Benchmark for rock-salt CoO

LO phonon
- expt.: 542 cm⁻¹ (NaCl structure)
- expt.: 520 cm⁻¹ (rock-salt, neutron scattering)
- expt.: 552 cm⁻¹ (rock-salt, 298 K, IR reflectance)
- calculated, HSEsol: 584 cm⁻¹
- calculated, PBEsol+U, on the crystal relaxed again in that: 530 cm⁻¹
- calculated, PBEsol+U, on the crystal relaxed again in that, with a U of 3.32 eV on Co: 530 cm⁻¹
- calculated, PBE0: 576 cm⁻¹
- calculated, DFT-HSE06: 574 cm⁻¹
- calculated, r²SCAN+U, with HSE06's ε∞: 580 cm⁻¹
- calculated, B3LYP: 549 cm⁻¹

Poisson's ratio
- expt.: 0.332 (cubic, 293 K, polycrystal average from single-crystal data)
- calculated, PET-OMat-S (machine-learned potential): 0.314

C12
- expt.: 144 GPa
- expt.: 143.6 GPa
- expt.: 146.99 GPa (single crystal, 298 K)
- expt.: 145 GPa (298 K)
- calculated, DFT-r2SCAN: 115 GPa
- calculated, PET-OMat-S (machine-learned potential): 114.5 GPa

Heat capacity at 300 K
- expt.: 55.2 J/(mol K) (heat capacity, 298.15 K)
- calculated, a learned potential, quasi-harmonic to first order, at constant pressure, on a structure that the potential relaxed and DFT didn't: 42.6 J/(K mol CoO)

Bulk modulus
- expt.: 191 GPa (halite, 298 K, isothermal)
- expt.: 180.93 GPa (rock salt, single crystal, 295 K, adiabatic, Hill average, ultrasonic pulse)
- calculated, r²SCAN+U: 194 GPa
- calculated, PET-OMat-S (machine-learned potential): 162.2 GPa
- calculated, DFT-r2SCAN: 199 GPa

TO phonon
- expt.: 349 cm⁻¹ (infrared)
- expt.: 347 cm⁻¹ (rock-salt, neutron scattering)
- calculated, r²SCANh: 358 cm⁻¹
- calculated, HSEsol: 367 cm⁻¹
- calculated, DFT-HSE06: 345 cm⁻¹
- calculated, RPBE: 293 cm⁻¹
- calculated, PBE0: 345 cm⁻¹
- calculated, PET-OMat, harmonic, on a structure that the potential relaxed and DFT didn't: 281 cm⁻¹
- calculated, B3LYP: 315 cm⁻¹
- calculated, r²SCAN0: 368 cm⁻¹
- calculated, BEEF-vdW: 298 cm⁻¹

Néel temperature
- expt.: 293 K (rocksalt, bulk)
- expt.: 291 K (bulk)
- expt.: 289 K (approximate)
- calculated, r²SCAN+U fit to orders, Monte Carlo: 283 K
- calculated, r²SCAN linear response, Monte Carlo: 420 K

Thermal expansion at 300 K
- expt.: 15 10⁻⁶/K (298 to 623 K)
- expt.: 11.3 10⁻⁶/K (298 K, synchrotron powder XRD)
- calculated, a learned potential, quasi-harmonic to first order, on a structure that the potential relaxed and DFT didn't: 10 10⁻⁶/K

Curie-Weiss temperature
- expt.: -330 K (fcc magnetic ion lattice)
- calculated, r²SCAN linear response: -150 K
- calculated, r²SCAN+U fit to orders: -198 K

Debye temperature
- expt.: 517 K (298 K, from elastic constants)
- calculated, PET-OMat-S (machine-learned potential): 513.4 K